Calculated properties

NaSbSe2 (C2/c) | r²SCAN+rVV10 | volume per atom: 26 A^3/atom
PdTe2 (P-3m1), -4.5% uniaxial strain along [11-20] | PBE | volume per atom: 25 A^3/atom [measured: unstrained PdTe2 (P-3m1): volume 23.90 Å³/atom (113 K, diffraction)]
AgAu3Pd4 (C2/m, monoclinic), biaxial ε_∥ = -1.5%, (100) plane | PBE | volume per atom: 16 A^3/atom
BiSbSe4Tl2 (C2/m, monoclinic) | PBEsol | volume per atom: 28 A^3/atom
Zr2AlN (P63/mmc) | r²SCAN | volume per atom: 16 A^3/atom
CrHo2O6 (C2/c, monoclinic) | r²SCAN | volume per atom: 12 A^3/atom
HfSiC2 (R3m) | PET-OMat-S (machine-learned potential) | volume per atom: 13 A^3/atom
BaCFO3Rb (P-6m2, hexagonal) | r²SCAN | volume per atom: 19 A^3/atom
cubic Ag2O | HSE06 | volume per atom: 18 A^3/atom [measured: volume 17.98 Å³/atom (diffraction)]
Li3NbS4 (Pm-3m, cubic) | r²SCAN+rVV10 | volume per atom: 15 A^3/atom
Ca(IO3)2 (C2/c) | r²SCAN | volume per atom: 16 A^3/atom [measured: Ca(IO3)2 (P21/c): volume 15.66 Å³/atom (diffraction)]
AlZr3 (Pm-3m, cubic), at 8 GPa | PBE | volume per atom: 20 A^3/atom [measured: AlZr3 (Pm-3m) at ambient pressure: volume 21.18 Å³/atom (diffraction)]
CoSiTi (P-62m, hexagonal) | r²SCAN | volume per atom: 13 A^3/atom
CaZn5 (P6/mmm) | LDA | volume per atom: 16 A^3/atom
Ni9O10 (Cmmm) | r²SCAN+U | volume per atom: 9 A^3/atom
Sr2Fe2O5 (I4/mmm) | r²SCAN+rVV10 | volume per atom: 13 A^3/atom [measured: Sr2Fe2O5 (Ima2): volume 13.57 Å³/atom (diffraction)]